DFT results

compound & space group & case & measured & theory & remark & result \\
\hline
tetragonal Sr$_2$Pd$_3$Sn$_4$Ge & P$\bar{4}$m2 & - & - & r2SCAN & - & plasma frequency 4.25 eV; rms Fermi velocity 6.61 ×10⁵ m/s; resistivity times mean free path 19.0 ×10⁻¹⁶ Ω m²; lowest plasma frequency 2.25 eV; highest plasma frequency 4.96 eV; resistivity times mean free path along best axis 14.2 ×10⁻¹⁶ Ω m² \\
tetragonal Co$_2$B(110) on a trigonal HfS$_2$(0001) substrate & - & - & - & r²SCAN+rVV10 & this method failed a lab check: work of separation & work of separation 1.56 J/m² \\
orthorhombic CaCoGe$_3$ & Cmmm & - & - & r2SCAN & - & quadrupole coupling size (Co) 40.3 MHz; highest NQR line (Co) 8.35 MHz \\
monoclinic La$_2$RhAgAu & P2$_1$/m & - & - & r2SCAN & - & field gradient Vzz (Rh) -13.3 ×10²¹ V/m²; field gradient's asymmetry (Rh) 0.91; field gradient Vzz (Ag) -3.76 ×10²¹ V/m²; field gradient's asymmetry (Ag) 0.07 \\
cubic MnRu$_2$As & Fm$\bar{3}$m & - & - & SevenNet-0 (machine-learned potential) & - & volume 14 Å³/atom \\
tetragonal La$_2$HfN$_2$Se$_2$ & I4/mmm & - & - & r2SCAN & - & electron Frohlich coupling 1.45; electron polaron binding 58 meV; electron polaron mass 0.52 m_e; hole Frohlich coupling 1.44; hole polaron binding 59 meV; hole polaron mass 0.59 m_e \\
orthorhombic ordered W$_{0.5}$Mo$_{0.5}$Se$_2$ & Cmm2 & - & W0.5Mo0.5Se2 (monolayer, P63/mmc): optical gap = 1.65 eV (monolayer, 12 K, photoluminescence); W0.5Mo0.5Se2 (alloy, P63/mmc): smallest direct gap = 1.56 eV (optical absorption at room temperature) & HSE06 & - & calculated least direct gap 1.86 eV; calculated band gap with spin-orbit coupling 1.45 eV; calculated least direct gap with spin-orbit coupling 1.63 eV \\
monoclinic Cu$_2$ZnSiTe$_3$S & Cm & - & - & r²SCAN+rVV10 & - & bulk modulus 66 GPa \\
orthorhombic Mg$_3$PdCu & Cmcm & - & - & r²SCAN+rVV10 & - & shear modulus 35 GPa; Young's modulus 90 GPa \\
tetragonal Ac$_2$Au$_4$ZnSi$_3$ & P$\bar{4}$m2 & - & - & r2SCAN & - & field gradient Vzz (Ac) 9.88 ×10²¹ V/m²; field gradient's asymmetry (Ac) 0.83; field gradient Vzz (Zn) -2.40 ×10²¹ V/m²; field gradient's asymmetry (Zn) 0.00; quadrupole coupling size (Zn) 7.09 MHz; highest NQR line (Zn) 2.13 MHz \\
orthorhombic Ti$_6$MoIr$_5$ & Cmmm & - & - & r2SCAN & - & states at the Fermi level per eV per atom of its element (Ti 3d) 0.76; states at the Fermi level per eV per atom of its element (Mo 4d) 0.15; states at the Fermi level per eV per atom of its element (Ir 5d) 0.40 \\
orthorhombic DyNiAl$_4$ & Cmcm & - & - & r2SCAN & metallic, and in good metals electrons carry most of the heat & bulk over shear modulus 1.52; longitudinal sound speed 5.95 km/s; transverse sound speed 3.52 km/s; mean sound speed 3.90 km/s; Debye temperature 452 K; minimum lattice thermal conductivity 1.1 W/(m K) \\
Ni3(BO3)2 & Pnnm & - & - & r²SCANh & - & formation energy -2.0 eV/atom \\
ScHf2Fe9 & R-3m & - & - & r2SCAN & - & log moment slope with log volume 0.85; hydrostatic bulk modulus 150 GPa \\
trigonal BaZnOSe & P3m1 & - & - & LDA & without LO-TO splitting & highest zone-center phonon 535 cm-1 \\
P63/mmc Ru(10-10) on Ibam Ba2ZnBi2(110) & - & - & - & r²SCAN+rVV10 & this method failed a lab check: work of separation & work of separation 1.66 J/m² \\
trigonal Cs$_3$Bi$_2$I$_6$Cl$_3$ & P$\bar{3}$m1 & - & - & revPBE & it relaxed far from the starting structure & volume 53 Å³/atom \\
tetragonal Y$_5$SbTe$_4$ & I4/mmm & - & - & r²SCAN+rVV10 & - & states at the Fermi level per eV per atom of its element (Y 4d) 0.74; states at the Fermi level per eV per atom of its element (Sb 5s) 0.005; states at the Fermi level per eV per atom of its element (Sb 5p) 0.059; states at the Fermi level per eV per atom of its element (Te 5s) 0.007; states at the Fermi level per eV per atom of its element (Te 5p) 0.082 \\
LiCa2C3H & P4/mbm & holes & - & r²SCAN + spin-orbit coupling & - & Seebeck coefficient at 300 K (doping 1e+18 per cm³) 394 μV/K; Seebeck coefficient at 300 K (doping 1e+19 per cm³) 205 μV/K; Seebeck coefficient at 300 K (doping 1e+20 per cm³) 67 μV/K; Seebeck coefficient at 300 K (doping 1e+21 per cm³) 32 μV/K \\
monoclinic KHfSe$_2$F & P2$_1$/m & - & - & r²SCAN+rVV10 & - & quadrupole coupling size (Hf) 1195 MHz; highest NQR line (Hf) 256 MHz; field gradient Vzz (F) 3.81 ×10²¹ V/m²; field gradient's asymmetry (F) 0.21 \\
Zr5Sn3B & P63/mcm & - & - & r2SCAN & - & superconducting temperature at other mu star (0.10) 0.30 K; superconducting temperature at other mu star (0.16) 0.00 K \\
orthorhombic Sc$_2$Ag$_3$Ga$_2$ (110) surface & Cmmm & film 12.0 angstroms in thickness & - & HSE06 & - & calculated band gap 0.0 eV \\
monoclinic Tl$_2$CdNpCl$_8$ & P2/m & - & - & r²SCAN+rVV10 & - & hole mass (at 2° from the normal to the ab plane) 1.5 m_e; hole mass (along b) 2.0 m_e; hole mass (at 2° from a) 5.5 m_e \\
tetragonal ScAg$_2$Au & I$\bar{4}$m2 & - & - & r2SCAN & - & permittivity at 633 nm (ε1) -2.6; permittivity at 633 nm (ε2) 11 \\
monoclinic BaS$_3$O$_9$ & P2$_1$ & - & - & r2SCAN & - & bulk modulus 27 GPa \\
tetragonal CaIn$_2$GaAl & I$\bar{4}$m2 & - & - & PBEsol+D3(BJ) & - & formation energy -0.2 eV/atom \\
trigonal Mg$_2$Al$_2$Se$_3$S$_2$ & P$\bar{3}$m1 & evaluated at temperature T = 300 K & - & r²SCAN+rVV10 & - & frequency below which heat is carried (50%) 73 cm-1; frequency below which heat is carried (90%) 126 cm-1 \\
MgCu2-type HfMo$_2$(100)/cubic MnS(100) stack & - & - & - & r²SCAN+rVV10 with HSE06 band edges & this method failed a lab check: a barrier's change between two metals on one substrate & electron barrier 1.49 eV; hole barrier 1.33 eV \\
amorphous Ga$_{0.4}$O$_{0.6}$ & - & In incorporated on the Ga site & - & HSE06 & this method failed its lab check; a learned potential made the glass; the carrier often lies away from the defect & standard deviation over sites of the transition level above valence band (+1/0) 0.30 eV \\
tetragonal CrMn$_4$Cu$_2$Al$_5$Si$_6$ & P4mm & - & - & Meep, on r²SCAN & - & wire-grid extinction ratio at 365 nm 51.0 dB; wire-grid transmittance at 365 nm 60 % \\
cubic ordered Mg$_2$Si$_{0.5}$Ge$_{0.5}$O$_4$ & F$\bar{4}$3m & - & - & MACE-MPA-0+D3(BJ) (machine-learned potential) & - & formation energy -2.8 eV/atom \\
face-centered cubic Au(111) on a hexagonal MgTe(10$\bar{1}$0) substrate & - & - & - & r²SCAN+rVV10 & - & shortest distance across 2.66 Å; interface dipole 0.317 eV \\